DFT results

PBEsol gives Au1 Mo4 (Fmmm, orthorhombic) a formation energy per atom of 0.1 eV/atom. r2SCAN predicts that ordered Sr₀.₅Ca₀.₅O₂ (C2/m, monoclinic) has an elastic tensor component C46 of 10.0 GPa. r2SCAN gives Ir3 Zn4 (P6₃/m, hexagonal) an average Bader volume of Ir of 17.3 Å³ and an average Bader volume of Zn of 11.3 Å³. r²SCAN+rVV10 predicts that amorphous Al₁₇Hf₁₄.₁Si₅.₁O₆₃.₈ (remark: a learned potential made the glass) has a k_min(300 K) in the Cahill-Pohl model of 1.1 W/m·K, a Cahill-Pohl minimum thermal conductivity at high temperature of 1.3 W/m·K, a longitudinal acoustic (LA) sound velocity v_LA of 5.60 km/s and a shear-wave velocity V_S of 2.99 km/s. r²SCAN+rVV10 predicts that Al1 Sc1 Se3 (Pnma, orthorhombic) (at T = 600 K) has a median velocity of phonons carrying heat along the best-conducting direction of 1.8 km/s and a median lifetime of phonons carrying heat along the best-conducting direction of 9.6 ps. r2SCAN predicts that N1 Sn2 Sr6 (P-3m1, trigonal) has a Sr-site V_zz of -6.21 ×10²¹ V/m², a η of the EFG at Sr of 0.48, a Sr quadrupolar coupling constant C_Q (absolute value) of 45.8 MHz, a highest zero-field quadrupole resonance frequency of the Sr nuclei of 7.50 MHz, a Sn-site V_zz of 1.62 ×10²¹ V/m² and a η of the EFG at Sn of 0.00. r2SCAN predicts that Ag1 Au1 Ba1 In1 (R3m, rhombohedral) has a plasma energy of 4.93 eV, a root-mean-square Fermi velocity of 7.11 ×10⁵ m/s, a product of resistivity and mean free path of 16.2 ×10⁻¹⁶ Ω m², a smallest intraband plasma frequency of 2.09 eV, a maximum plasma frequency of 5.86 eV and a product of bulk resistivity and mean free path (ρ_0λ) along the optimal axis of 11.9 ×10⁻¹⁶ Ω m². r²SCAN with HSE06 band edges predicts that a Zn_{Zr} center in ordered Hf₀.₅Zr₀.₅O₂ (P2₁, monoclinic) (Δμ at the growth limit of lowest defect ΔH_f) (remark: further charges may be stable) has an E_form at the VBM (q = 0) of 3.48 eV and an E_form at the VBM (q = -2) of 5.98 eV. r²SCAN+rVV10 gives C₂₂H₂₈N₂O₄ (P-1, triclinic) a N-site V_zz of -7.24 ×10²¹ V/m², a η of the EFG at N of 0.07, a N quadrupolar coupling constant C_Q (absolute value) of 3.58 MHz and a highest zero-field quadrupole resonance frequency of the N nuclei of 2.75 MHz. HSE06 gives the random-alloy phase of CdSiP₁.₂₅As₀.₇₅ (I-42d, tetragonal) a computed energy gap including spin-orbit interaction of 1.83 eV. r2SCAN predicts that Al1 Ba1 F1 O4 Sr2 (I4/mcm, tetragonal) (temperature: 600, carriers: electrons, doping: 19) has a longitudinal modulus C_L as entered in AMSET of 181 GPa. r2SCAN gives Ru-99 Moessbauer spectrometry of Mn1 Ru2 Zr3 (P4/mmm, tetragonal) a Ru Mössbauer shift δ (w.r.t. Ru metal) of -0.03 mm/s, an electric quadrupole interaction parameter eQV_zz for ruthenium of 0.04 mm/s, a Ru-site V_zz of 0.56 ×10²¹ V/m² and a η of the EFG at Ru of 0.00. r2SCAN predicts that Hf1 Ni4 Rh1 (F-43m, cubic) has a B_0 of 218 GPa. r2SCAN predicts that Al1 B1 Ba1 O4 (Cm, monoclinic) has a Ba-site V_zz of 9.09 ×10²¹ V/m², a η of the EFG at Ba of 0.05, a Ba quadrupolar coupling constant C_Q (absolute value) of 51.9 MHz, a highest zero-field quadrupole resonance frequency of the Ba nuclei of 26.0 MHz, an Al-site V_zz of 0.25 ×10²¹ V/m² and a η of the EFG at Al of 0.70. PET-OMat-S (machine-learned potential) gives Ge4 Hf1 Ru6 (P-6m2, hexagonal) a B_0 of 205 GPa. r²SCAN+rVV10 predicts that Ba3Sb2F (Cmcm) has a plasma energy of 2.30 eV, a root-mean-square Fermi velocity of 4.89 ×10⁵ m/s, a product of resistivity and mean free path of 52.0 ×10⁻¹⁶ Ω m², a smallest intraband plasma frequency of 0.09 eV, a maximum plasma frequency of 3.19 eV and a product of bulk resistivity and mean free path (ρ_0λ) along the optimal axis of 33.3 ×10⁻¹⁶ Ω m². MVS gives Co2 Fe2 Ni1 Pt3 (Fmmm, orthorhombic) a total magnetic moment per atom of 1.5 μB/atom. r²SCAN + SOC gives C₁₀H₁₂MnN₂O₆ (C2/c, monoclinic) a MAE density of 0.014 MJ/m³ and an E_MCA of 0.023 meV per magnetic atom. r2SCAN gives Au3 Ca2 Ga5 (Ibam, orthorhombic) a B_0 of 81 GPa. r2SCAN predicts that Mo3S3I (R-3) has a total spin moment (SOC included) of 0.68 μB per formula unit. HSE06 predicts that Co1 Fe2(110) (I4/mmm, tetragonal) (d_slab = 4.0 Å) (remark: doubtful: the cells may be in different spin or electronic states, so their differences needn't come from the stated change) has a total magnetic moment per atom of 2.7 μB/atom. r2SCAN gives Hf1 Ni9 Y2 (R-3m, rhombohedral) a formation energy per atom of -0.3 eV/atom. PET-OMat-S (machine-learned potential) predicts that EuC2 (I4/mmm) (+1% biaxial strain in the (001) plane) has a lowest ω_opt(Γ) (< 0 if imaginary) of 221.0 cm⁻¹. r2SCAN predicts that O7 Si2 Sr1 Zr1 (C2, monoclinic) (remark: signs depend on the cell's orientation) has a Pockels tensor component r12 of -0.71 pm/V and a Pockels tensor component r61 of -0.06 pm/V. HSE06 predicts that Mn1 N4 P1 Zn2 (Fmm2, orthorhombic) has a computed largest energy gap near the Fermi level of 1.221 eV, a computed E_gap (HOMO-LUMO) of 1.142 eV and a max. atomic spin moment m_s of 3.560 Bohr magnetons. r²SCAN shifted to the HSE06 gap predicts that F1 Mo1 O4 Sc1 (C2/m, monoclinic) has an energy at which direct absorption first reaches 1 per micrometre of 5.29 eV, a computed excess of the optical onset over the energy gap of 0.03 eV, an energy at which direct absorption first reaches 10 per micrometre of 5.58 eV, a linear absorption coefficient (direct transitions, 589 nm) of 0.00 per μm and an ideal solar conversion efficiency of a 0.5 micron thick PV cell without phonon-assisted absorption of 0.0 %. r²SCAN+rVV10 gives FeB-type TiB(001) on a tetragonal RbN₃(001) substrate a shortest film–substrate distance of 1.40 Å and an interface dipole of 0.05 eV. r2SCAN gives Sc2VRh5B2 (P4/mbm) a Rh–B nearest-neighbor distance of 2.18 Å, a V–Rh nearest-neighbor distance of 2.63 Å and a Sc–B nearest-neighbor distance of 2.66 Å. r2SCAN gives double perovskite Gd₂ZnTiO₆ a computed band gap E_g of 3.5 eV. Measurements on it find a band gap of 3.8 eV (powder, diffuse reflectance). r2SCAN gives Ti3TaZn2 (Pmmm) an average Bader volume of Ti of 12.1 Å³, an average Bader volume of Ta of 22.7 Å³ and an average Bader volume of Zn of 19.0 Å³. r2SCAN predicts that WVC2 (Amm2) has an EPC constant λ of 1.221 and an electronic mean free path ℓ at 300 K of 1.712 nm. r2SCAN gives Ag1 In1 Sc2 (Fm-3m, cubic) a reflectivity at 450 nm of 40 %, a reflectivity at 550 nm of 45 %, a reflectivity at 633 nm of 49 % and a reflectivity at 650 nm of 49 %.